First-principles data

Pt3Sn(111)/BaO-terminated BaTiO3(001); r²SCAN+rVV10 with HSE06 band edges (remark: the interface didn't stay intact); n-type Schottky barrier: 1.87 eV
Mn5Co6Ru (Cmmm); DFT (r2SCAN); ruthenium electric field gradient (Vzz): 0.88 ×10²¹ V/m²; quadrupole asymmetry parameter for ruthenium: 0.93; modulus of the ruthenium nuclear quadrupole coupling e²Qq/h: 9.84 MHz; highest Ru NQR frequency: 2.63 MHz
YNiGa3 (Pnma, #62); DFT (r2SCAN); absorptive part of the interband relative permittivity at 3 eV: 18; absorptive part of the interband relative permittivity at 5 eV: 9.4
Al4GeO8 (C2/m, #12), hydrogen interstitial; r²SCAN with HSE06 band edges; (+1/-1) defect level above the top of the valence band: 4.48 eV; (+1/-1) defect level below the bottom of the conduction band: 1.46 eV
cubic SrMg(110) on top of cubic ZnTe(110); r²SCAN+rVV10 (remark: this method failed a lab check: work of separation); work per unit area to separate the interface into two free surfaces: 1.30 J m-2
Li2CuHgF6 (P21/c); r²SCAN+U; convex hull distance ΔE_hull: 46 meV per atom; density ρ: 5.67 g cm⁻³; formation energy E_f calculated with spin–orbit coupling (SOC): -2.274 eV per atom
PdCrO4(110) surface (I41md, #109), 8.9 Å film; DFT-LDA; net magnetic moment μ: 0.15 μB per atom
RhPtAl2 (P4/mmm, #123); vdW-DF2 (remark: without LO-TO splitting); highest-frequency Γ mode without LO–TO splitting: 274 1/cm
Y2O3/SrO-doped HfO2 glass (12.4 mol% Y2O3 and 9 mol% SrO); r²SCAN+rVV10 (remark: a learned potential made the glass); harmonic lattice specific heat CV at 500 K: 0.351 kJ/(kg K); harmonic lattice specific heat CV at 600 K: 0.361 kJ/(kg K)
NaAu31S16(01-12) surface (R-3m, #166); DFT (r2SCAN); surface energy: 0.41 J m-2
CsFe4As2 (R-3m, #166); DFT (r2SCAN); shear modulus μ: 33 GPa; E: 83 GPa
B on the shared Ge/Si sublattice at the interface of NiSi0.5Ge0.5(010) with Si0.5Ge0.5(001), 1.62×10¹⁴ per cm²; hybrid DFT (HSE06) (remark: an idealized interface; the same calculation in r2SCAN failed its lab check); energy at the Si site in bulk Si0.5Ge0.5 relative to the main interface site: 1.04 eV; energy on the Si site in the third Si0.5Ge0.5 atomic layer relative to the main interface site: 0.66 eV; relative energy E_rel at the silicon site in the 1st atomic plane of NiSi0.5Ge0.5 (main interface site taken as zero): 0.00 eV; energy at the Ge site in bulk NiSi0.5Ge0.5 relative to the main interface site: 1.02 eV
NaCl-type radium oxide; hybrid DFT (HSE06); calculated band gap Eg: 3.12 eV
Cu2TiTe3 (Pmmn, #59); hybrid DFT (HSE06); calculated band gap Eg: 0.97 eV
Mg4Zn2CoNiF16 (P-1); TPSS (remark: doubtful: it includes the strain energy of another functional's geometry); formation energy referenced to the P-1 phases of Mg2ZnCoF8 and Mg2ZnNiF8: 0.109 meV per atom
GaSb/In0.5625Al0.4375As0.875Sb0.125, coherently strained to (001)-oriented GaSb; HSE06 + spin-orbit coupling; conduction-band offset (second layer minus the first layer): -0.372 eV; valence-band offset (first layer minus the second layer): 0.555 eV; calculated energy gap of the first layer: 0.589 eV; calculated energy gap of the second layer: 0.772 eV
AuGeSiP3 (Cm, #8), at 300 K; DFT (r2SCAN); median mean free path of heat carriers: 160 nm; median group velocity of heat-carrying phonons: 2.7 km s⁻¹; median lifetime of the phonons responsible for heat conduction: 61 ps
LiEu3(SO4)4 (Pm, #6); DFT (r2SCAN); calculated band gap Eg: 0.00 eV
Sn5Sb6 (P4/nmm, #129); DFT (r2SCAN); E_form: 0.02 eV per atom
Hf7TiO16 (P1); DFT (r2SCAN); calculated energy gap of the non-polar reference: 2.21 eV
Ba5As2O2 (P4/mmm, #123); DFT (r2SCAN); electronic contribution to the dielectric constant: 7.10; lowest optical phonon frequency at Γ: 29 1/cm; wavenumber of the highest vibrational mode at the Brillouin zone center with TO–LO splitting: 359 1/cm; lowest polar phonon frequency: 39 1/cm; static birefringence: 0.99
Ga3Al2N2As3 (Cm, #8), lead dopant on an aluminum site (next to 2 N), 1 in 8; hybrid DFT (HSE06); calculated maximum bandgap in the neighbourhood of the Fermi energy: 0.414 eV; calculated electronic gap between occupied and empty levels: 0.000 eV
tetragonal magnesium fluoride; BLYP; cell parameter a: 4.719 Å; lattice parameter c: 3.100 Å [lab value: a = 4.621 Å (tetragonal)]
Cs3Er(AsO4)2 (P-3m1, #164); DFT (r2SCAN); average electron effective mass: 0.44 mₑ
LaZnSi (P-6m2); DFT (r2SCAN); E_form: -0.72 eV per atom
Cs2UI5Cl (I4mm, #107); r²SCAN+U; net magnetic moment μ: 0.00 μB per atom
hexagonal LiPd(0001) on top of trigonal Sb2Te(0001); r²SCAN+rVV10; work per unit area to separate the interface into two free surfaces: 1.55 J m-2; minimum distance across the interface d_min: 2.54 Å; Φ(film) − Φ(substrate): 0.945 eV
α-ZnAl2S4(100) on top of rhombohedral B(01-12), fit 2; r²SCAN+rVV10; work per unit area to separate the interface into two free surfaces: 2.74 J m-2; minimum distance across the interface d_min: 1.95 Å; interface dipole potential step ΔV: 0.857 eV
MnSnF6 (P312); r²SCAN+U; ΔE to next VB (same spin): 0.02 eV
C8H8N4O2 (P21/c, #14); r²SCAN+D3(BJ); volume: 8.7 Å3/atom [lab value: volume 8.95 Å³/atom (100 K, diffraction)]
Li20Al4H7F25 (Cm, #8); hybrid DFT (HSE06); calculated smallest valence-to-conduction band separation at the same k-point: 6.24 eV
LaGeS3 (P21/c, #14); DFT (r2SCAN); mean polar LO phonon energy: 29 meV